InBr (Cmcm): calculated and measured properties

Volume: calculated: MACE-MPA-0 (a learned potential that was trained on PBE), at its own relaxed structure and not DFT's 34.86 Å³/atom; GGA-PBE 34.18 Å³/atom; GGA-PBEsol 30.25 Å³/atom; rVV10 33.01 Å³/atom; TPSSh 32.23 Å³/atom; HSE 33.8 Å³/atom; revPBE+D3 31.55 Å³/atom; LDA 29.09 Å³/atom; r²SCAN 32.54 Å³/atom; r2SCAN+rVV10 31.11 Å³/atom; PBE0 33.87 Å³/atom; revTPSS 31.07 Å³/atom; r2SCAN0 33.11 Å³/atom; r2SCANh 32.83 Å³/atom | measured: 32.67 Å³/atom (diffraction)
Electronic dielectric constant: calculated: r2SCAN+rVV10 7.53; revPBE+D3 7.73; r²SCAN 7.22; HSE 6.06; HSE06+D3 7.31; GGA-PBEsol 8.89; r2SCAN+rVV10 with independent particles and HSE06's gap 7.4; r2SCAN0 6; PBE0 5.98; r2SCAN, on the r2SCAN+rVV10 structure 7.46; LDA 9.94; r2SCAN+rVV10 with independent particles and HSE06's gap, on the r2SCAN+rVV10 structure 7.4; GGA-PBE 6.75; r2SCAN+rVV10 with independent particles and G0W0's gap, on the r2SCAN+rVV10 structure 6.66 | measured: 6.5
Direct gap: calculated: GW (G₀W₀@LDA) 1.67 eV; r²SCAN 1.64 eV; HSE 1.68 eV; optB88-vdW 1.38 eV; r2SCAN+D3 1.50 eV; vdW-DF3-opt2 1.20 eV; LDA 0.92 eV; HSEsol 1.58 eV; revTPSS 1.17 eV; PBE0 2.61 eV; QSGW with the vertex 2.40 eV; GGA-PBEsol 0.94 eV; rVV10 1.22 eV; GGA-PBE 1.39 eV | measured: 2.33 eV (smallest direct gap, 2 K, polarised reflection)
Static dielectric constant: calculated: HSEsol 41.8; r2SCAN+D4 49.9; r²SCAN 54.7; r2SCAN+rVV10 46.2; GGA-PBE 46.4; PBE+D3 36.6; r2SCANh 52.6; HSE06+D3 37.2; r2SCAN+D3 49; LDA 40; GGA-PBEsol 41.3; PBE0 43; HSE 44; r2SCAN0 53.4 | measured: 34.7
Entropy at 300 K: calculated: GGA-PBEsol 112.3 J/(K mol InBr); PET-OMAD-S (machine-learned potential) 114 J/(K mol InBr) | measured: 113 J/(mol K) (standard entropy, 298.15 K); 112 J/(mol K) (standard entropy, orthorhombic); 108.7 J/(mol K) (standard entropy, 298 K)
Band gap: calculated: GGA-PBEsol 0.63 eV; PBE+D3 0.92 eV; rev-vdW-DF2 1.12 eV; GW (G₀W₀@PBE) 1.35 eV; TASK 2.14 eV; GGA-PBE 1.21 eV; PBE0 2.35 eV; MS2 0.72 eV; HSE 1.22 eV; LDA 0.63 eV; HSE06@PBE 1.48 eV; GW (G₀W₀@HSE06) 1.89 eV; r²SCAN 1.27 eV; SCAN 1.43 eV | measured: 2.13 eV (an indirect exciton gap, at 2 K, by wavelength-modulated absorption, on a single crystal); 2.13 eV (single crystal, 2 K, wavelength-modulated absorption)
Melting point: calculated: r²SCAN 430.6 K | measured: 285 °C, or 558 K
Density: calculated: vdW-DF-cx 5.26 g/cm³; HSE06+D3 5.27 g/cm³; GGA-PBE 4.73 g/cm³; HSEsol 5.22 g/cm³; r2SCAN+rVV10 5.2 g/cm³; HSE 4.776 g/cm³; r2SCAN+U 4.97 g/cm³; optB86b-vdW 5.1 g/cm³; rev-vdW-DF2 5.021 g/cm³; GGA-PBEsol 5.342 g/cm³; r²SCAN 4.97 g/cm³ | measured: 4.96 g/cm³ (orthorhombic); 4.98 g/cm³
Formation energy: calculated: HSE -0.734 eV/atom; LAK -0.928 eV/atom; BEEF-vdW, with its ensemble's spread -0.778 eV/atom; r²SCAN -0.768 eV/atom; optB88-vdW -0.753 eV/atom; PET-OMat (a learned potential that was trained on PBE), at its own relaxed structure and not DFT's -0.697 eV/atom; LDA -0.612 eV/atom; GGA-PBE -0.687 eV/atom; PET-MAD-S 1.6 (machine-learned potential) -0.861 eV/atom; RPA, on the r2SCAN+rVV10 structure -0.78 eV/atom; GGA-PBEsol -0.733 eV/atom; revPBE+D3 -0.668 eV/atom; PBE+D3 -0.667 eV/atom; PBE0 -0.744 eV/atom | measured: -175.3 kJ/mol, or -0.9084 eV/atom (formation enthalpy, 298 K); -41.9 kcal/mol, or -0.908 eV/atom (formation enthalpy, 298 K)
Heat capacity at 300 K: calculated: PET-OMAD-S (machine-learned potential) 53.7 J/(K mol InBr); GGA-PBEsol 53.28 J/(K mol InBr) | measured: 51 J/(mol K) (heat capacity, 298 K)